Computed values

We ran PET-OMat-S (machine-learned potential) on CuFe2Ni2Pt2 (C2/m) and found that its K_0 is 64 GPa. When BaTe2 (I4/mcm) is calculated with r2SCAN meta-GGA, the K_0 is 31 GPa. We ran r2SCAN meta-GGA on Ni8Pt (I4/mmm) and found that its K_0 is 224 GPa. When MAX-phase GaNV2 is calculated with DFT (PBEsol), the K_0 is 190 GPa. We ran DFT (PBEsol) on AsNbTi (P4/nmm) and found that its K_0 is 163 GPa. When LaMn12 (I4/mmm) is calculated with PET-OMat-S (machine-learned potential), the K_0 is 107 GPa. When As2ClO10Pr5 (C2/m) is calculated with r2SCAN meta-GGA, the K_0 is 97 GPa. We ran r²SCAN+rVV10 on perfluoromethane (C2/c) and found that its K_0 is 10 GPa. When AuBPt3 (C2/m) is calculated with r2SCAN meta-GGA, the K_0 is 218 GPa. When NbNi2Pt6 (C2/m) is calculated with r2SCAN meta-GGA, the K_0 is 244 GPa. When MnPd3 (P6_3/mmc) is calculated with r2SCAN meta-GGA, the K_0 is 161 GPa. When Mo3Pt4Co (Cmm2) is calculated with r2SCAN meta-GGA, the K_0 is 270 GPa. We ran r²SCAN0 on rock-salt VN (Fm-3m) and found that its K_0 is 273 GPa. When VN (Fm-3m) is measured, the bulk modulus is 267.7 GPa (film, from elastic constants measured by line-focus acoustic microscopy). When Bi2MnHfO6 (R3) is calculated with r²SCAN+U, the K_0 is 82 GPa. We ran r2SCAN meta-GGA on CoPdSn4 (P4/mmm) and found that its K_0 is 88 GPa. When Cd4ZnHgSe6 (P1) is calculated with Stillinger-Weber (force field), the K_0 is 56 GPa. We ran r²SCAN+rVV10 on In2MoO10Te2 (P2_1/c) and found that its K_0 is 60 GPa. We ran r2SCAN meta-GGA on tellurium(VI) oxide (C2/c) and found that its K_0 is 62 GPa. We ran r²SCAN+U on monoclinic tungsten(IV) oxide (P2_1/c) and found that its K_0 is 243 GPa. When IrSb2 (P2_1/c) is calculated with r2SCAN meta-GGA, the K_0 is 129 GPa. We ran r2SCAN meta-GGA on CuNaS3Zr (Cmcm) and found that its K_0 is 47 GPa. We ran r2SCAN meta-GGA on Rb2Cu2Si8O19 (P21/m) and found that its K_0 is 34 GPa. We ran PET-OMat-S (machine-learned potential) on Ba2InZn (P4/mmm) and found that its K_0 is 23 GPa. We ran r²SCAN+rVV10 on KYCdCl6 (P-31c) and found that its K_0 is 19 GPa.